{"compound": "Ni2Ag2Zn", "space_group": "I4/mmm", "method": "PET-OMat-S (machine-learned potential)", "volume per atom [A^3/atom]": 14.0}
{"compound": "BaBiO2Br", "space_group": "I4mm", "method": "r2SCAN+D3(BJ)", "volume per atom [A^3/atom]": 22.3}
{"compound": "Pb2CdZnSe4", "space_group": "Pmmm", "method": "DFT (r2SCAN)", "volume per atom [A^3/atom]": 25.4}
{"compound": "Zr6IrSb2", "space_group": "P-62m", "method": "DFT (r2SCAN)", "volume per atom [A^3/atom]": 21.9}
{"compound": "NbIrCo", "space_group": "P63/mmc", "method": "DFT (r2SCAN)", "volume per atom [A^3/atom]": 13.8}
{"compound": "silver metasilicate", "space_group": "P21/c", "method": "DFT-PBEsol", "volume per atom [A^3/atom]": 13.6, "expt.": "Ag2SiO3 (P212121): volume = 13.35 Å³/atom (diffraction)"}
{"compound": "CrB-type nickel monoboride", "method": "SevenNet-l3i5 (machine-learned potential)", "volume per atom [A^3/atom]": 8.0, "expt.": "volume = 8.02 Å³/atom (diffraction)"}
{"compound": "FeS6F2", "space_group": "P-1", "method": "r2SCAN+rVV10", "volume per atom [A^3/atom]": 18.5}